Computed values

formula & space group & system & theory & lowest optical phonon at Γ (negative if imaginary) by r2SCAN [cm⁻¹] & highest phonon at Γ without the LO shift by r2SCAN [cm⁻¹] & lowest phonon among the waves that double the cell (negative if imaginary) by r2SCAN [cm⁻¹] & most imaginary phonon (negative, or 0 if there is none) by r2SCAN [cm⁻¹] & top of the phonon spectrum by r2SCAN [cm⁻¹] & mean phonon frequency by r2SCAN [cm⁻¹] & experimental value \\
\hline
scandium monoxide (ScO) & Fm$\bar{3}$m & at: X & r2SCAN, harmonic & 481 & 481 & 123 & 0 & 481 & 309 & - \\
boron phosphide (BP) & P6$_{3}$mc & - & r2SCAN, harmonic & 175 & 816 & 106 & 0 & 821 & 551 & BP (zinc blende, F-43m): highest zone-centre phonon = 794 cm⁻¹ (300 K, Raman scattering) \\
Cu$_{2}$MgIn$_{2}$S$_{5}$ & C222$_{1}$ & - & r2SCAN+rVV10, harmonic & 50 & 391 & 30 & 0 & 413 & 205 & - \\